Calculated properties

| crystal | symmetry | case | theory | calculated band gap [eV] | observed |
|---|---|---|---|---|---|
| MoPdTe4 | P21/c, No. 14 | - | HSE06 | 0.00 | - |
| Ca2RuP4 | P21/c, No. 14 | - | HSE06 | 0.78 | - |
| 2H-NbSe2 | - | +4.5% [1-100] uniaxial strain, lateral dimensions fixed | rVV10 | 0.00 | unstrained NbSe2 (P63/mmc): band gap = 0 eV (a metal, no gap) |
| CaZrO3 | P4/mbm, No. 127 | - | HSE06 | 4.87 | - |
| La4Rh2Br3 | P-3m1, No. 164 | - | r2SCAN+rVV10 | 0.00 | - |
| ZnF3 | R-3c, No. 167 | - | HSE06 | 0.00 | - |
| K2CaCu6O2(AsO4)4 | C2, No. 5 | - | r2SCAN+U | 1.69 | - |
| C4H4N8 | P21/c, No. 14 | - | DD-r2SCANH | 4.72 | - |
| W5Se8 | C2/m, No. 12 | - | LDA | 0.00 | - |
| C11H19NO5 | P21, No. 4 | - | HSE06 | 6.37 | - |
| Cs2CdGe3S8 | P212121, No. 19 | after r2SCAN+rVV10 structural relaxation | HISS | 3.89 | band gap = 3.38 eV (orthorhombic) |
| Y2Ir3Cu | R-3m, No. 166 | - | HSE06 | 0.00 | - |
| RbLaS2 | R-3m | - | sX-LDA | 2.89 | RbLaS2 (R-3m): optical gap = 3.84 eV (at room temperature, from photoluminescence excitation spectra, on an Eu-doped single crystal) |
| C20H15N2OP | P-1, No. 2 | - | HSE06 | 3.81 | - |
| Ca4PbO5 | I4/m, No. 87 | - | RS-DDH | 4.19 | - |
| Cs3GdV2O8 | P-3m1, No. 164 | - | HSE06 | 4.88 | - |
| GaVO4 | I-4, No. 82 | - | DSH | 7.75 | - |
| Au5Ge3F | P1, No. 1 | - | r2SCAN | 0.00 | - |
| Pb2(CO3)Br2 | P4/mbm, No. 127 | - | HSE06 | 3.73 | - |
| chalcostibite CuSbS2 | Pnma, No. 62 | (100) plane strained biaxially by +1.2% | N12-SX | 1.50 | unstrained CuSbS2 (Pnma): band gap = 1.5 eV |
| C8H20Cl4Se2Sn | P21/c, No. 14 | external pressure of 0.5 GPa | DD-RSH-CAM | 5.39 | - |
| AlP2 | P6/mmm | - | HSE06 | 0.00 | - |
| YSbS | I4/mmm, No. 139 | - | r2SCAN | 0.00 | - |
| Co2FeAl | Fm-3m | -1% biaxial strain in the (001) plane | LDA | 0.00 | - |